Calculated properties

Q: What does DFT-r2SCAN give for Mg2CoIr5B2 in P4/mbm?
A: The D(EF) with spin-orbit interaction is 0.37 per eV per atom and the cohesive energy with SOC is 5.65 eV per atom.

Q: What does DFT-r2SCAN give for Sr2Ag2NiO2Se2 in I4/mmm?
A: The energy above the hull (EAH) is 22 meV per atom, the atomisation energy per atom is 4.24 eV per atom and the theoretical density is 6.52 g/cm³.

Q: What does r2SCAN with HSE06 band edges give for Si(110) with a Ru2Si overlayer, with Sn segregation (remark: this method failed its lab check)?
A: The ΦBn is 0.61 eV and the ΦBp is 0.51 eV.

Task: estimate the r2SCAN+rVV10 result for RbGdS2 in R-3m.
Answer: pressure coefficient of the band gap dE_g/dP -44.8 meV/GPa, calculated band gap volume deformation potential 2.12 eV, calculated logarithmic volume derivative of the minimum direct bandgap 1.72 eV, d ln M/d ln V 0.01 and bulk modulus 47.2 GPa

Q: What does B3LYP give for orthorhombic LaInO3 in Pnma?
A: The length of lattice vector a is 6.001 Å, the cell length b is 8.340 Å and the length of lattice vector c is 5.778 Å.
In experiments on it, a = 5.938, b = 8.214, c = 5.723 Å (295 K, X-ray diffraction, on the paper's own axes).

Task: estimate the r2SCAN+rVV10 with HSE06 band edges result for Si replacing B (Si_B) in BaB2Se4 in Cccm (remark: further charges may be stable).
Answer: (+1/−1) level relative to the valence band maximum 2.21 eV and (+1/−1) level's depth below the conduction band minimum 0.33 eV

Task: estimate the DFT-r2SCAN result for LaAlO3 in R-3.
Answer: enthalpy of formation -3.3 eV per atom
Measurements on La2Al2O6 (R-3c) find a formation enthalpy of -3588 kJ/mol (298 K).

Task: estimate the r2SCAN+rVV10 result for a film of CoPt(101) on SiC2N4(111).
Answer: shortest film–substrate distance 1.99 Å

Q: What does revTPSS give for rock-salt BaSe in Fm-3m?
A: The elastic modulus C33 is 87.6 GPa, the elastic modulus C44 is 15.4 GPa and the elastic modulus C66 is 15.4 GPa.

Task: estimate the LDA (VWN) result for a 2D sheet of TaS2 (180°-twisted bilayer, S-on-Ta stacking).
Answer: DOS within ~0.2 eV of EF 0.791 states/eV per atom

Task: estimate the DFT-r2SCAN result for Ba2ZnIn in P4/mmm.
Answer: Bader partial charge averaged over Ba sites 1.09 e, Bader partial charge averaged over Zn sites -0.92 e and Bader partial charge averaged over In sites -1.27 e

Task: estimate the DFT-r2SCAN result for Ti3CN2 in Immm.
Answer: CIE L* 58, CIELAB a* (+ red, − green) 4, CIELAB b* -5 and chroma in the CIE L*a*b* colour space 6